## amorphous Co77P18B5
r2SCAN meta-GGA results
remark: a learned potential made the glass
phonon heat capacity Cv(100 K) in the harmonic approximation: 0.232 J g⁻¹ K⁻¹
phonon heat capacity Cv(150 K) in the harmonic approximation: 0.325 J g⁻¹ K⁻¹
phonon heat capacity Cv(200 K) in the harmonic approximation: 0.378 J g⁻¹ K⁻¹
phonon heat capacity Cv(250 K) in the harmonic approximation: 0.410 J g⁻¹ K⁻¹
phonon heat capacity Cv(300 K) in the harmonic approximation: 0.429 J g⁻¹ K⁻¹
phonon heat capacity Cv(400 K) in the harmonic approximation: 0.452 J g⁻¹ K⁻¹

## BaInSn4 [#71]
DFT-LDA results
R at 589 nm: 69.61 %
index of refraction at 589 nm: 2.409
imaginary refractive index (589 nm): 4.481
index of refraction at 193 nm: 0.529
imaginary refractive index (193 nm): 1.878

## double perovskite Ba2ZnUO6, electrons
HSE06 with spin–orbit coupling results
remark: The electrons are so heavy that they may hop rather than move in bands, which the calculation assumes
largest ratio of power factor to scattering time at 300 K: 0.33 ×10¹⁰ W/(m K² s)
largest ratio of power factor to scattering time at 600 K: 0.17 ×10¹⁰ W/(m K² s)
largest ratio of power factor to scattering time at 900 K: 0.12 ×10¹⁰ W/(m K² s)

## SrGa2As2 [R-3m]
r2SCAN+rVV10 results
CIELAB lightness: 70
a* value: -2
b* value: -2
chroma in the CIE L*a*b* colour space: 3

## TiMoIr6 [#187]
r2SCAN meta-GGA results
optical dielectric constant (real part, 633 nm): 21
imaginary part of the dielectric function at 633 nm: 42

## Mg2PtAg [#47]
DFT (PBEsol) results
bulk modulus B: 94 GPa

## BaSrCu2Se2F2 [P4mm], electrons
HSE06 with spin–orbit coupling results
largest ratio of power factor to scattering time at 300 K: 5.0 ×10¹⁰ W/(m K² s)
largest ratio of power factor to scattering time at 600 K: 14 ×10¹⁰ W/(m K² s)
largest ratio of power factor to scattering time at 900 K: 25 ×10¹⁰ W/(m K² s)

## ordered Mg0.125Zn0.875Se [#216], magnesium on the zinc site, 4b site (0.5, 0.5, 0.5), under growth conditions most favorable to the defect
r2SCAN with HSE06 band edges results
defect formation energy at mid-gap: 0.04 eV

## HfCuGa [P-6m2]
r2SCAN meta-GGA results
per-atom electron population of the occupied Hf(5d) states: 3.1
EF-referenced center of mass of the occupied Hf 5d partial DOS: -2.39 eV
per-atom electron population of the occupied Cu(3d) states: 9.6
EF-referenced center of mass of the occupied Cu 3d partial DOS: -3.61 eV
per-atom electron population of the occupied Ga(4s) states: 1.1
EF-referenced center of mass of the occupied Ga 4s partial DOS: -7.07 eV

## TaVCoPt [#47]
r2SCAN meta-GGA results
average volume per atom: 14.2 A^3/atom

## La2CuO4 [Cmce]
r2SCAN meta-GGA results
average volume per atom: 13.6 A^3/atom
experiment: volume = 13.58 Å³/atom (diffraction)

## La3Pd4Ag2 [#12]
r2SCAN meta-GGA results
N_5d(EF) of La in states/(eV·La atom): 0.85
N_4f(EF) of La in states/(eV·La atom): 0.065
N_4d(EF) of Pd in states/(eV·Pd atom): 0.12
N_4d(EF) of Ag in states/(eV·Ag atom): 0.053

## Ni2Sc2O7 [#227]
r2SCAN+U with spin–orbit coupling results
remark: The undoped crystal's own electrons and holes change the coefficient by 10 μV/K or more up to 10¹⁹ per cm³ at 900 K, and the second set's often at heavier doping and lower temperature too. Those values hang on the gap, and on giving electrons and holes the same relaxation time. HSE06 gives these bands a gap of 1.99 eV
intrinsic conductivity per unit relaxation time (σ/τ) at T = 600 K: 0.00088 ×10¹⁸ per Ω m s
intrinsic conductivity per unit relaxation time (σ/τ) at T = 900 K: 0.038 ×10¹⁸ per Ω m s

## Ge2Sb2S5 [P-3m1], holes
r2SCAN with spin–orbit coupling results
remark: The undoped crystal's own electrons and holes change the coefficient by 10 μV/K or more up to 10²⁰ per cm³ at 300 K, up to 10²⁰ at 600 K and up to 10²¹ at 900 K, and the second set's often at heavier doping and lower temperature too. Those values, of which some even have their sign reversed, hang on the overlap, and on giving electrons and holes the same relaxation time. r2SCAN can close a real gap. HSE06 gives these bands a gap of 0.07 eV
thermoelectric power at 900 K and a carrier density of 1e+18 cm⁻³: -52 μV/K
thermoelectric power at 900 K and a carrier density of 1e+19 cm⁻³: -51 μV/K
thermoelectric power at 900 K and a carrier density of 1e+20 cm⁻³: -37 μV/K
thermoelectric power at 900 K and a carrier density of 1e+21 cm⁻³: 49 μV/K

## TiFeZn [I4mm]
r2SCAN meta-GGA results
ρλ along the worst axis: 38.3 ×10⁻¹⁶ Ω m²
transport spin polarization Pt: 12 %

## ordered K0.5Na0.5Zn0.5Cd0.5Sb0.5As0.5 [#156]
PET-OMAD-S (machine-learned potential) results
formation energy: -0.34 eV per atom